First-principles data

[r2SCAN+rVV10] PbIn2GaBr5 (space group #36): 6s orbital population per Pb atom (occupied states) = 1.9, mean energy of the filled lead 6s states measured from the valence band edge = -7.54 eV, 6p orbital population per Pb atom (occupied states) = 1.4, 5s orbital population per In atom (occupied states) = 1.8, mean energy of the filled indium 5s states measured from the valence band edge = -2.72 eV, 5p orbital population per In atom (occupied states) = 1.0
[r2SCAN+rVV10] TlCdAsBr6 (space group #149): mean energy of the filled arsenic 4s states measured from the valence band edge = -9.69 eV, 4p orbital population per As atom (occupied states) = 2.4, 4p orbital population per Br atom (occupied states) = 5.4, mean energy of the filled bromine 4p states measured from the valence band edge = -2.01 eV
[r2SCAN+rVV10] C19H12N2O2S (space group P-1): average volume per atom = 10 Å^3/atom
[r2SCAN+U] BiMnO(PO4) (space group #2): ΔHf = -2.2 eV per atom
[r²SCAN] Ag2Au4Ga (space group C2/m): 4d orbital population per Ag atom (occupied states) = 9.9, centroid of the occupied Ag 4d PDOS (EF = 0) = -4.55 eV, 5d orbital population per Au atom (occupied states) = 9.7, centroid of the occupied Au 5d PDOS (EF = 0) = -4.57 eV, 4s orbital population per Ga atom (occupied states) = 1.3, centroid of the occupied Ga 4s PDOS (EF = 0) = -7.07 eV
[r2SCAN shifted to the HSE06 gap] Ba2YHO3 (space group #129): photon energy at which the direct absorption coefficient reaches 1 μm⁻¹ = 5.19 eV, computed E_onset − Eg = 0.61 eV, photon energy at which the direct absorption coefficient reaches 10 μm⁻¹ = 5.39 eV, absorption coefficient at 589 nm from direct transitions = 0.00 per μm, ideal solar cell efficiency for a 0.5 μm thick absorber with direct absorption only = 0.0 %
[r2SCAN shifted to the HSE06 gap] BaPdF4 (space group #70): refractive index n along [100] at λ = 589 nm = 1.67, refractive index nb at 589 nm = 1.57, refractive index nc at 589 nm = 1.67
[r²SCAN] Zr2NbPt (space group #123): density of states at the Fermi energy = 0.85 per eV per atom
[r2SCAN+SOC] Nb5Se4 (space group #87): computed band gap = 0.0 eV; vs lab value: band gap = 0 eV (a metal, no gap)
[HSE] NaAg3In4S8 (space group #166): ΔHf = -0.6 eV per atom
[HSE06 + SOC] Sr2PtO3 (space group #71), mobile holes (h⁺): Seebeck coefficient at 900 K and a carrier concentration of 1e+18 cm⁻³ = 792 μV/K, Seebeck coefficient at 900 K and a carrier concentration of 1e+19 cm⁻³ = 593 μV/K, Seebeck coefficient at 900 K and a carrier concentration of 1e+20 cm⁻³ = 394 μV/K, Seebeck coefficient at 900 K and a carrier concentration of 1e+21 cm⁻³ = 192 μV/K
[RPA@PBEsol] Sn2CoN2 (space group #139) (remark: doubtful: it includes the strain energy of another functional's geometry): ΔHf = 0.6 eV per atom
[r2SCAN+rVV10] YSnTe (space group #129): partial DOS of Y 4d states at EF per eV and Y atom = 0.50, partial DOS of Sn 5s states at EF per eV and Sn atom = 0.046, partial DOS of Sn 5p states at EF per eV and Sn atom = 0.55, partial DOS of Te 5s states at EF per eV and Te atom = 0.005, partial DOS of Te 5p states at EF per eV and Te atom = 0.24
[r2SCAN+rVV10] C5H5ClCuN2O3 (space group C2/c): 46 component of the elastic stiffness tensor in Voigt notation = -0.5 GPa
[r²SCAN] Sc4NiCu (space group F-43m): B0 = 81 GPa
[r²SCAN] alumotantite (aluminum orthotantalate), (001) face: valence band maximum below the vacuum level = 8.1 eV